DFT results

GaSnF$_{4}$ in C2/m
functional: r²SCAN
nearest neighbours (Ga–F): 1.85 Å
nearest neighbours (Sn–F): 2.12 Å

MgAs$_{2}$ in C2/m
functional: r²SCAN+rVV10
shear modulus: 11 GPa
Young's modulus: 30 GPa

Zr$_{9}$S$_{2}$(110) slab in I4$_{1}$/amd, terminated by 2 Zr over 2 Zr
functional: r²SCAN
tensile surface stress averaged over directions: 1.2 N/m

Fm-3m PbF2(111) on I41/a BaMoO4(101)
functional: r²SCAN+rVV10 with HSE06 band edges
valence offset (film less substrate): 0.265 eV
conduction offset (film less substrate): 0.169 eV

Rh$_{7}$Ga in Fm$\bar{3}$m, [001] axis strained uniaxially by +2.4%
functional: AM05
volume: 13.5 Å³/atom

monoclinic NH4LuP2O7 in P21/c
functional: r²SCAN + SOC
valence spin splitting: 0.00 meV
valence spin splitting coefficient α: 0.00 eV Å
conduction spin splitting: 0.00 meV
conduction spin splitting coefficient α: 0.00 eV Å

chalcopyrite CuGaTe2 in I-42d, +3% uniaxial strain along [100]
functional: r²SCAN
calculated band gap: 0.65 eV
experiment: unstrained CuGaTe2 (I-42d): band gap 1.2 eV

C$_{10}$H$_{20}$Cl$_{3}$NbO$_{2}$ in P$\bar{1}$
functional: r²SCAN+rVV10
energy above hull: 153 meV/atom
cohesive energy: 4.27 eV/atom
density: 1.78 g/cm³

WMoB in Fmmm
functional: r²SCAN
states at Fermi level with spin-orbit coupling: 0.59 per eV per atom

TiNbMoZn in P4mm, [001] axis strained uniaxially by -2%
functional: r²SCAN+rVV10
volume: 15.7 Å³/atom

junction between CdSe and Hg$_{x}$Cd$_{1-x}$Se (x = 0.4375), strained to CdSe (001)
functional: HSE06 + SOC
electron barrier from the first layer into the second: -0.520 eV
hole barrier from the first layer into the second: -0.258 eV
calculated first layer's gap: 1.39 eV
calculated second layer's gap: 0.610 eV

Ca2Rh in Fm-3m
functional: r²SCAN
volume: 27.1 Å³/atom